We ran r2SCAN+U on LiVP₂O₇ (space group No. 4) (at 300 K) and found that its κ_lat (a axis) is 6.2 W m⁻¹ K⁻¹, its b-axis lattice thermal conductivity is 5.4 W m⁻¹ K⁻¹ and its lattice thermal conductivity along the c axis is 5.1 W m⁻¹ K⁻¹.
When BiSbSe3 (space group Pnma) (at 300 K) is calculated with r2SCAN+rVV10, the κ_lat (a axis) is 0.78 W m⁻¹ K⁻¹, the b-axis lattice thermal conductivity is 2.1 W m⁻¹ K⁻¹ and the lattice thermal conductivity along the c axis is 0.38 W m⁻¹ K⁻¹. Experiment gives BiSbSe3 (alloy, Pnma) a thermal conductivity of 0.6 W/(m K) (300 K).
We ran r2SCAN meta-GGA on ferroelectric CsH₂AsO₄ (at 300 K) and found that its κ_lat (a axis) is 1.8 W m⁻¹ K⁻¹, its b-axis lattice thermal conductivity is 1.7 W m⁻¹ K⁻¹ and its lattice thermal conductivity along the c axis is 0.77 W m⁻¹ K⁻¹.
We ran r2SCAN meta-GGA on δ1-MoN (at 300 K) (remark: metallic, and in good metals electrons carry most of the heat; the lattice part leaves out scattering by electrons, so may be too high) and found that its κ_lat (a axis) is 13 W m⁻¹ K⁻¹, its b-axis lattice thermal conductivity is 13 W m⁻¹ K⁻¹ and its lattice thermal conductivity along the c axis is 20 W m⁻¹ K⁻¹. When MoN (phase not stated) is measured, the thermal conductivity is 16 W/(m K) (ceramic, 298 K, pressed and sintered).
When Y₂HfS₅ (space group No. 62) (at 600 K) is calculated with r2SCAN meta-GGA, the lattice thermal conductivity is 1.8 W m⁻¹ K⁻¹, the lattice thermal conductivity κl in the absence of isotopic disorder is 1.8 W m⁻¹ K⁻¹, the lattice thermal conductivity of a polycrystal with 100 nm grains is 1.4 W m⁻¹ K⁻¹, the lattice thermal diffusivity (D_lat) is 0.89 mm²/s, the isochoric heat capacity Cv is 2.00 MJ/(m³ K) and the anharmonic linewidth/frequency (heat-capacity-weighted, %) is 3.7.
When K₂S₃ (space group No. 36) (at 300 K) is calculated with r2SCAN+rVV10, the κ_lat (a axis) is 1.3 W m⁻¹ K⁻¹, the b-axis lattice thermal conductivity is 1.2 W m⁻¹ K⁻¹ and the lattice thermal conductivity along the c axis is 1.0 W m⁻¹ K⁻¹.
When TaVO₅ (space group No. 85) (at 300 K) is calculated with r2SCAN meta-GGA, the κ_lat (a axis) is 6.2 W m⁻¹ K⁻¹, the b-axis lattice thermal conductivity is 6.2 W m⁻¹ K⁻¹ and the lattice thermal conductivity along the c axis is 4.7 W m⁻¹ K⁻¹.
We ran r2SCAN+U on CaMg₁₄NiO₁₆ (space group No. 47) (at 600 K) and found that its lattice thermal conductivity is 11 W m⁻¹ K⁻¹, its lattice thermal conductivity κl in the absence of isotopic disorder is 11 W m⁻¹ K⁻¹, its lattice thermal conductivity of a polycrystal with 100 nm grains is 6.8 W m⁻¹ K⁻¹, its lattice thermal diffusivity (D_lat) is 2.8 mm²/s, its isochoric heat capacity Cv is 4.00 MJ/(m³ K) and its anharmonic linewidth/frequency (heat-capacity-weighted, %) is 2.7.